Simulation summary

Ga₂Te₅ [#87], +2.4% uniaxial strain along [001] | HSE06 hybrid DFT | calculated smallest valence-to-conduction band gap at the same k-point: 1.667 eV [expt.: Ga2Te5 (I4/m): smallest direct gap 1.36 eV (film, optical absorption corrected for scattering)]
MgHg₃S₃Se [#160], on the lattice of CdHg3S3Se | r2SCAN50+SOC | calculated smallest valence-to-conduction band gap at the same k-point: 2.548 eV
wurtzite GeC [#186], -2.25% biaxial strain in the (0001) plane | HSE06@PBE | calculated smallest valence-to-conduction band gap at the same k-point: 4.704 eV
Cu₂ZnSnS₂Te₂ [#42], at 4 GPa | HSE06 hybrid DFT | calculated smallest valence-to-conduction band gap at the same k-point: 0.600 eV
BeZn₃S₃Se [#160] | HSE06 hybrid DFT | calculated smallest valence-to-conduction band gap at the same k-point: 3.539 eV
ordered AlAs₀.₆Sb₀.₄ [#44] | HSE06 hybrid DFT | calculated smallest valence-to-conduction band gap at the same k-point: 1.337 eV
Li₂RaGeSe₄ [#121] | HSE06 hybrid DFT | calculated smallest valence-to-conduction band gap at the same k-point: 2.449 eV
YMoN₃ [#40] | HSE06 hybrid DFT | calculated smallest valence-to-conduction band gap at the same k-point: 2.342 eV
AgHg2AlSe2S2 [Cm] | HISS | calculated smallest valence-to-conduction band gap at the same k-point: 1.342 eV
Sn₂Pb₂SSe₃ [#156] | M05-2X | calculated smallest valence-to-conduction band gap at the same k-point: 3.397 eV
MgZn₃S₂Te₂ [#160] | r2SCAN meta-GGA | calculated smallest valence-to-conduction band gap at the same k-point: 0.963 eV
Cd2SnO4 [Pbam] | HSE06 hybrid DFT | calculated smallest valence-to-conduction band gap at the same k-point: 2.095 eV
zinc-blende Si₀.₅Ge₀.₅ [#216], -1% biaxial strain in the (110) plane | AM05 | calculated smallest valence-to-conduction band gap at the same k-point: 1.650 eV
CaTiIrGa [#216] | HSE06 hybrid DFT | calculated smallest valence-to-conduction band gap at the same k-point: 2.057 eV | hole conductivity effective mass (directional harmonic mean): 0.849 mₑ
BaYO6I [P312] | LC-ωPBE | calculated smallest valence-to-conduction band gap at the same k-point: 9.532 eV
TiOF₂ [#65], on the lattice of NbOF2 | MS0 | calculated smallest valence-to-conduction band gap at the same k-point: 2.167 eV
B₄PAs₂Sb [#160] | DFT (PBEsol) | calculated smallest valence-to-conduction band gap at the same k-point: 1.667 eV
MgZn5S4Se2 [P3m1], at 3 GPa | GW (G₀W₀@HSE06) | calculated smallest valence-to-conduction band gap at the same k-point: 3.450 eV
K5LiSbAs [R3m] | DFT (PBEsol) | calculated smallest valence-to-conduction band gap at the same k-point: 0.645 eV
ZnN2 [C2/m], on the lattice of HgN2 | HSEsol+SOC | calculated smallest valence-to-conduction band gap at the same k-point: 1.214 eV
CsSnGaF₆ [#1], -1.2% uniaxial strain along [001] | DFT-LDA | calculated smallest valence-to-conduction band gap at the same k-point: 4.628 eV
HfZr₂S₃Se₃ [#156] | rVV10 | calculated smallest valence-to-conduction band gap at the same k-point: 1.196 eV
In3Al2P2Sb3 [R3m] | HSE06 hybrid DFT | calculated smallest valence-to-conduction band gap at the same k-point: 0.320 eV
C₆H₈O₅ [#13], at 4 GPa | HSE06+D3 | calculated smallest valence-to-conduction band gap at the same k-point: 4.297 eV
FeSeO [#14] | r2SCAN meta-GGA | calculated smallest valence-to-conduction band gap at the same k-point: 1.230 eV
Ba₂LaTaO₆ [#12] | DD-r2SCANH | calculated smallest valence-to-conduction band gap at the same k-point: 5.975 eV
C₂₀H₈Cl₄N₂ [#14], at 3 GPa | r2SCAN+D3(BJ) | calculated smallest valence-to-conduction band gap at the same k-point: 0.383 eV
Sr2AuAs [Fm-3m] | HSE06 hybrid DFT | calculated smallest valence-to-conduction band gap at the same k-point: 1.058 eV
NaAlSiSe₄ [#82] | HSE06 hybrid DFT | calculated smallest valence-to-conduction band gap at the same k-point: 4.065 eV
In₂Al₄As₃P₃ [#156], +1.5% biaxial strain in the (0001) plane | HSE06 hybrid DFT | calculated smallest valence-to-conduction band gap at the same k-point: 1.820 eV | hole conductivity effective mass (directional harmonic mean): 0.294 mₑ | strain energy: 5.121 meV/atom | mean in-plane normal stress in the tension-positive convention: 2.310 GPa
KGaS₂ [#122] | HSE06 hybrid DFT | calculated smallest valence-to-conduction band gap at the same k-point: 3.772 eV | hole conductivity effective mass (directional harmonic mean): 0.820 mₑ
C₁₇H₁₅NO₄ [#1] | DD-RSH-CAM | calculated smallest valence-to-conduction band gap at the same k-point: 5.290 eV